First-principles data

AlAu4Y5 (P4/mmm) by r²SCAN => electric field gradient Vzz at Al -0.69 ×10²¹ V/m², EFG asymmetry (Al) 0.00, unsigned quadrupole coupling constant (QCC) of Al 2.46 MHz, highest-frequency Al NQR line 0.737 MHz
InY3S2 (P63/mmc) by r²SCAN => B0 80 GPa
9R-BaRuO3 (R-3m) by revPBE+D3 => net spin moment 0.01 Bohr magnetons per atom; vs experiment: BaRuO3 (3C cubic perovskite, Pm-3m): saturation moment per atom 0.16 μB
V2Bi4O11 (Cm), hole carriers by r2SCAN + SOC => Seebeck coefficient (1e+18 cm⁻³ doping, 300 K) 664 μV K⁻¹, Seebeck coefficient (1e+19 cm⁻³ doping, 300 K) 466 μV K⁻¹, Seebeck coefficient (1e+20 cm⁻³ doping, 300 K) 271 μV K⁻¹, Seebeck coefficient (1e+21 cm⁻³ doping, 300 K) 106 μV K⁻¹
BiGa3B4O12 (R32), T/K = 300 by r²SCAN => percentage ratio of third-order to harmonic forces under classical thermal sampling 12, percentage contribution of four-phonon processes to the scattering of heat-carrying phonons 7, coherence contribution to lattice thermal conductivity in percent 8
Ga3NiCo (P2/m) by r²SCAN => unsigned quadrupole coupling constant (QCC) of Ni 8.37 MHz, highest-frequency Ni NQR line 4.28 MHz
RhEr3B4 (P-6m2) by r²SCAN (remark: 4f moments left out) => net spin moment 0.00 Bohr magnetons per atom
ScZnGa (P63/mmc) by r²SCAN => electric field gradient Vzz at Sc -2.21 ×10²¹ V/m², EFG asymmetry (Sc) 0.00, unsigned quadrupole coupling constant (QCC) of Sc 11.8 MHz, highest-frequency Sc NQR line 2.52 MHz, electric field gradient Vzz at Zn 5.55 ×10²¹ V/m², EFG asymmetry (Zn) 0.00